Computed values

Ag₃SrSi in P4/nmm, tetragonal / r2SCAN / resistivity times mean free path along worst axis 19.0 ×10⁻¹⁶ Ω m²
P63/mmc MgMoN2(10-12) on P4mm BaTiO3(100) / r²SCAN+rVV10 / work of separation 1.67 J/m² / shortest distance across 1.93 Å / interface dipole 0.25 eV
PtPd₃Fe₂ in Cmmm, orthorhombic / r2SCAN / plasma frequency 5.14 eV / rms Fermi velocity 4.69 ×10⁵ m/s / resistivity times mean free path 11.2 ×10⁻¹⁶ Ω m² / lowest plasma frequency 4.87 eV / highest plasma frequency 5.62 eV / resistivity times mean free path along best axis 9.90 ×10⁻¹⁶ Ω m²
tetragonal Ruddlesden-Popper Hf₂Sr₃O₇, conduction-band electrons / r²SCAN+SOC / Seebeck coefficient at 600 K (doping 1e+18 per cm³) -546 μV/K / Seebeck coefficient at 600 K (doping 1e+19 per cm³) -348 μV/K / Seebeck coefficient at 600 K (doping 1e+20 per cm³) -157 μV/K / Seebeck coefficient at 600 K (doping 1e+21 per cm³) -51 μV/K
Hf₅Ge₃(101̄0) (P6₃/mcm) deposited on ZnSe(110) (F4̄3m) / r²SCAN+rVV10 / shortest distance across 2.64 Å / interface dipole -0.514 eV
Zn2(PO4)(OH) in P-1 / r2SCAN / field gradient Vzz (H) 3.88 ×10²¹ V/m² / field gradient's asymmetry (H) 0.02 / quadrupole coupling size (H) 0.268 MHz / highest NQR line (H) 0.203 MHz / field gradient Vzz (P) -1.17 ×10²¹ V/m² / field gradient's asymmetry (P) 0.31
VGaSc₂O₆ in R3, rhombohedral / r²SCAN+U / electrons per atom (filled shells, V 3d) 3.1 / band centre from the valence band top (filled shells, V 3d) -2.21 eV / electrons per atom (filled shells, O 2p) 5.0 / band centre from the valence band top (filled shells, O 2p) -3.90 eV
Nb₂Zr₃Ge₃ in P6₃/mcm, hexagonal / r2SCAN / bulk modulus 148 GPa
Fe₂VP₃O₁₂ in C2/c, monoclinic / r²SCAN+U / largest spin moment within a sphere 3.97 μB / mean spin splitting in the top 1 eV of filled states 0.014 eV / mean spin splitting in the bottom 1 eV of empty states 0.007 eV / best other order less best altermagnet 0.4 meV per magnetic atom
C₁₄H₁₃BrF₄N₂O in P1̄, triclinic / HSE06 / computed least direct gap 4.09 eV / computed band gap with spin-orbit coupling 4.07 eV
monoclinic Ga₂O₃ / r²SCAN+rVV10 / volume 10.4 Å³ per atom [experiment: volume 10.44 Å³/atom (273 K, diffraction)]
Y2Pd4AlSn in P-3m1 / r2SCAN / interband ε2 (3 eV) 8.9 / interband ε2 (5 eV) 7.7